First-principles data

- BeCN2 (space group I-4m2), interstitial Li: the study of a defect (r2SCAN, against HSE06's band edges) ΔEf of the defect at midgap under optimal growth conditions for its formation 2.17 eV, interstitial E_f at EF = Eg/2 (elemental chemical potential) 0.35 eV
- perovskite SrHfS3 (space group Pnma), (100) surface, ending in 2 S over Sr: r2SCAN meta-GGA scalar surface stress ½ Tr f (positive if tensile) 0.6 N/m
- rhombohedral HfTi2Fe9 (space group R-3m, No. 166): r2SCAN meta-GGA absolute local spin moment on Hf including SOC 0.46 μ_B, absolute local spin moment on Ti including SOC 1.17 μ_B, total spin magnetic moment with spin-orbit coupling 17.55 μB per formula unit
- Ti3CuN (space group Pm-3m): r2SCAN meta-GGA K0 182 GPa
- (100) tetragonal EuCuGa3 surface (space group I4mm, No. 107), 8.4 Å film: r2SCAN meta-GGA (remark: not the ground state) surface energy per unit area 1.09 J/m2
- rhombohedral ordered Ga1.5Al0.5NAs (space group R3m, No. 160): HSE06 hybrid DFT volume 16.6 Å³/atom
- Hg3Te2Br2 (space group I213), holes: HSE06 with spin–orbit coupling Seebeck coefficient S at T = 300 K and doping concentration 1e+18 cm⁻³ 725 uV/K, Seebeck coefficient S at T = 300 K and doping concentration 1e+19 cm⁻³ 527 uV/K, Seebeck coefficient S at T = 300 K and doping concentration 1e+20 cm⁻³ 330 uV/K, Seebeck coefficient S at T = 300 K and doping concentration 1e+21 cm⁻³ 144 uV/K
- tetragonal CaIrGeSi2 (space group I4mm, No. 107): r2SCAN meta-GGA stiffness coefficient c11 139 GPa, stiffness coefficient c12 92.9 GPa, stiffness coefficient c13 88.7 GPa, stiffness coefficient c33 199 GPa, stiffness coefficient c44 46.2 GPa, stiffness coefficient c66 46.2 GPa
- tetragonal CdBe4Te5 (space group I-4m2, No. 119), at 300 K: r2SCAN+rVV10 50% thermal conductivity accumulation frequency 59 cm-1, 90% thermal conductivity accumulation frequency 113 cm-1
- Fe2O3 (space group Pna21): HSE06 hybrid DFT theoretical Eg^dir 3.30 eV [experiment: Fe2O3 (Pna21): band gap = 2.1 eV (film, Tauc plot)]
- (11-20) rhombohedral LiCa3OsO6 surface (space group R-3c, No. 167), outermost layer Ca2O2, subsurface Ca, from the bulk band edges: HSE06 hybrid DFT surface EA 1.26 eV
- orthorhombic RbY2CuS4 (space group Cmcm, No. 63): r2SCAN meta-GGA electron Fröhlich parameter αe 1.76, electron polaron binding energy 63 meV, polaron mass for electrons 1.0 m0, hole Fröhlich coupling constant 2.01, binding energy of the hole polaron 72 meV, polaronic hole mass 1.4 m0
- MgSn2O3 (space group Pnma): HSE06 hybrid DFT theoretical energy gap 1.63 eV
- CsCuCrTeSe2 (space group P21/m): r2SCAN+rVV10 μ_0M_s 0.20 T, spin polarization at the Fermi level 34 %
- Sc2Ru3Al (space group Cmmm): DFT (PBEsol) ΘD (elastic) 399.0 K
- hexagonal cadmium oxide (space group P63/mmc, No. 194): DFT (PBEsol) reflectance at 589 nm 20.85 %, 589 nm refractive index 2.495, extinction coefficient at 589 nm 0.626, 193 nm refractive index 2.428, extinction coefficient at 193 nm 0.553 [experiment: CdO (monteponite (halite type), Fm-3m): refractive index = 2.49 (at 589 nm)]
- CuMnO2 (space group C2/m), at 600 K: r2SCAN+U κph 9.8 W/(m·K), lattice thermal conductivity without isotope scattering 9.9 W/(m·K), lattice thermal conductivity at a grain size of 100 nm 6.5 W/(m·K), lattice heat diffusivity 3.0 mm²/s, constant-volume heat capacity 3.33 MJ/(m³ K), anharmonic phonon line width in % of frequency (heat-capacity-weighted average) 4.9
- monoclinic Ba2Sr3CaTe6 (space group C2/m, No. 12): r2SCAN+rVV10 distance to the convex hull 24 meV/atom, E_coh 4.32 eV/atom, mass density 4.85 g/cc, formation energy per atom including spin-orbit coupling -2.014 eV/atom
- tetragonal potassium silicide (space group I41/acd, No. 142), at 300 K: r2SCAN meta-GGA third- to second-order force ratio F3/F2 in percent at classical thermal displacements 24, percentage of the inverse lifetime of heat-carrying phonons due to four-phonon collisions 11, percentage of lattice thermal conductivity from wave-like tunnelling 35
- CdS (space group P63mc): r2SCAN+rVV10 formation energy per atom -0.78 eV/atom [experiment: CdS (greenockite, P63mc): formation enthalpy = -161.9 kJ/mol, or -0.839 eV/atom (298.15 K)]
- monoclinic MnV5O12 (space group C2, No. 5): r2SCAN+U distance to the convex hull 40 meV/atom, mass density 3.38 g/cc
- orthorhombic SrCuO2 (space group Cmcm, No. 63): SCAN+rVV10 theoretical energy gap 0.00 eV [experiment: optical gap = 1.42 eV (roughly, for light polarised along the Cu–O chains, at 300 K, by optical absorption and photoreflectance, on a single crystal)]
- hexagonal LiBeSb (space group P63mc, No. 186): HSE06 hybrid DFT m*_DOS,e (HSE06) 1.39 m0, n-type Fermi surface complexity factor Nv*K* from HSE06 8, me* (HSE06, lightest direction) 0.25 m0, maximum eigenvalue of the electron effective mass tensor at the HSE06 level 1.44 m0, smallest HSE06-calculated vertical energy difference between the electron band and the next band near the CB edge 0.63 eV, assured Nv*K* for electrons (HSE06) 8
- rhombohedral W4Cr (space group R-3m, No. 166): MACE-MPA-0 (machine-learned potential) formation energy per atom 0.05 eV/atom
- orthorhombic YHfGe4 (space group Amm2, No. 38): r2SCAN meta-GGA modulus of rigidity 66.9 GPa, E-modulus 163 GPa, Poisson's ratio ν 0.22, mass density 7.91 g/cc, bulk modulus −V(∂P/∂V) 96.0 GPa, universal elastic anisotropy index 0.40
- (001) orthorhombic Rb2Zn5Sb4 surface (space group Cmcm, No. 63): r2SCAN meta-GGA surface energy per unit area 0.31 J/m2
- hexagonal Hf6GeSb2 (space group P-62m, No. 189): r2SCAN meta-GGA reflectance dip wavelength 390 nm, R_min at the reflectivity dip 32 %
- titanite (calcium titanium silicate) (space group C2/c, No. 15), aluminum-for-silicon substitution (Al_Si), in the growth that favours it most: r2SCAN with HSE06 band edges defect formation energy at the valence band maximum (q = -1) 2.89 eV
- tetragonal TiCoPdSn (space group I-4m2, No. 119): r2SCAN meta-GGA net magnetization 0.31 Bohr magnetons per atom
- (001) tetragonal Hf3Ge2 surface (space group P4/mbm, No. 127), outermost layer 2 Hf, subsurface HfGe2 and, on the other side, outermost layer HfGe2, subsurface 2 Hf: r2SCAN meta-GGA mean surface excess energy per unit area 2.41 J/m2, average isotropic surface stress (positive = tensile) 2.6 N/m
- tetragonal Sr3Ta2O2N4 (space group I4/mmm, No. 139): r2SCAN meta-GGA principal component of the electric field gradient at the tantalum site 54.6 ×10²¹ V/m², EFG asymmetry parameter η at the Ta site 0.00, magnitude of e²qQ/h at the Ta site 4188 MHz, highest-frequency Ta NQR line 898 MHz, principal component of the electric field gradient at the oxygen site 0.45 ×10²¹ V/m², EFG asymmetry parameter η at the O site 0.00
- orthorhombic SrPd (space group Cmcm, No. 63): r2SCAN meta-GGA resistivity ρ at 300 K 27.0 μΩ·cm